Within r2SCAN, Ru-99 Moessbauer spectrometry of RuIrS4 [P2_1/c] is found to have an isomer shift against Ru metal (Ru) of -0.43 mm/s, a quadrupole coupling (Ru) of -0.32 mm/s, a field gradient Vzz (Ru) of -4.18 ×10²¹ V/m² and a field gradient's asymmetry (Ru) of 0.37.
Within r2SCAN, AcMn2O6 [P-31m] is found to have a Curie temperature of 266 K, a mean field temperature of 387 K and a Curie Weiss temperature of 387 K.
RbNa2ZrF8 [P2/m] was studied in r2SCAN shifted to the HSE06 gap, where its refractive index at long wavelengths equals 1.41, its electronic permittivity equals 2.00, its refractive index at 589 nm equals 1.43, its birefringence at long wavelengths equals 0.115, its birefringence at 589 nm equals 0.134 and its Abbe number equals 45.
K3Ce3InS8 [R-3m] was studied in HSE06, where its calculated least direct gap equals 1.29 eV.
Within r2SCAN, BaCuSF [P4/nmm] is found to have a rms displacement at 298 K (F, c) of 0.112 Å and a rms displacement at 298 K (F, perpendicular to c) of 0.103 Å.
Within r2SCAN shifted to the HSE06 gap, Y3TaO7 [P-1] is found to have a refractive index at long wavelengths of 1.99, an electronic permittivity of 3.95, a refractive index at 589 nm of 2.02, a birefringence at long wavelengths of 0.047, a birefringence at 589 nm of 0.051 and a Abbe number of 40.
Within MACE-MPA-0 (machine-learned potential), Ta3NbVN5 [P3m1] is found to have an energy of formation of -1.04 eV/atom.
Within r2SCAN, BaScMg4 [F-43m] is found to have an absorption of a small sphere in water (400 to 700 nm) of 15 μm²/μm³ and an absorption of a small sphere in water (700 to 1350 nm) of 8.8 μm²/μm³.
ordered Mg0.5Zn0.5O(001) surface [I4_1/amd] (6.4 Å film) was studied in PBEsol, where its surface electron affinity equals 3.24 eV.
Within PBEsol, HfTiZnIn [P4mm] (+2.4% biaxial strain in the (001) plane, other dimensions held) (remark: doubtful: differences from other cells or methods may come from unequal k-meshes, smearings or other settings) is found to have a lowest optical phonon at the zone centre (negative if imaginary) of 86.95 cm⁻¹.
Within BEEF-vdW, sulvanite Cu3NbSe4 is found to have a calculated band gap of 1.39 eV. When it is measured, the band gap is 2.14 eV (powder, optical absorption).
Within r2SCAN, La3BeAlS7 [P6_3] (at 300 K) is found to have a lattice thermal conductivity of 2.3 W/(m K), an isotopically pure lattice thermal conductivity of 2.3 W/(m K), a lattice thermal conductivity in 100 nm grains of 1.6 W/(m K), a lattice thermal diffusivity of 1.4 mm²/s, an isochoric heat capacity of 1.65 MJ/(m³ K) and a heat capacity weighted anharmonic linewidth percent of frequency of 2.5.
Within r2SCAN, MgZn5Te6 [P3m1] (+0.8% biaxial strain in the (10-10) plane) is found to have a lowest optical phonon at the zone centre (negative if imaginary) of 24.06 cm⁻¹, a mean electronic relative permittivity of 7.270 and a long-wavelength refractive index (mean over directions) of 2.696.
BaCaSbF7 [P21/c] was studied in r2SCAN, where its volume equals 15.8 Å³/atom.
Within HSE06, a nearest-neighbor W_Hf–Y_Zr pair in ordered Hf0.5Zr0.5O2 [Pc] (an ordered alloy) (remark: shallow levels aren't counted) is found to have a highest stable charge of 1 e.
Within r2SCAN, VRuIr2 [P4/mmm] is found to have a states at the Fermi level per eV per atom of its element (V 3d) of 0.44, a states at the Fermi level per eV per atom of its element (Ru 4d) of 0.90 and a states at the Fermi level per eV per atom of its element (Ir 5d) of 0.55.
CaIrSn2 [Cmcm] was studied in r2SCAN, where its calculated band gap equals 0.00 eV.
Ba3CaIrO6 [R-3c] was studied in HSE06, where its calculated least direct gap equals 1.41 eV.
Within r2SCAN + spin-orbit coupling, electrons in Rb2SrCr2O8 [R-3m] is found to have a highest power factor over relaxation time (300 K) of 12 ×10¹⁰ W/(m K² s), a highest power factor over relaxation time (600 K) of 12 ×10¹⁰ W/(m K² s) and a highest power factor over relaxation time (900 K) of 12 ×10¹⁰ W/(m K² s).
Zr5InPb3 [P63/mcm] was studied in r2SCAN, where its mean interband ε2 from 800 to 2500 nm equals 27.
In3Sb [Pmmm] was studied in r2SCAN+rVV10, where its plasma frequency equals 7.68 eV, its rms Fermi velocity equals 12.5 ×10⁵ m/s, its resistivity times mean free path equals 11.1 ×10⁻¹⁶ Ω m², its lowest plasma frequency equals 6.59 eV, its highest plasma frequency equals 8.52 eV and its resistivity times mean free path along best axis equals 9.17 ×10⁻¹⁶ Ω m².
Within r2SCAN, Y3CBi(010) surface [Cmcm] is found to have a work function of 4.29 eV.
Within MACE-MPA-0 (machine-learned potential), ordered Cs1.5Li1.5P [R-3m] (on the lattice of Cs3Li3As2) is found to have a lowest optical phonon at the zone centre (negative if imaginary) of 24.70 cm⁻¹.
Within r2SCAN, WAu2 [Cmcm] is found to have a density of states within about 0.4 eV of the Fermi level of 0.696 states/eV per atom.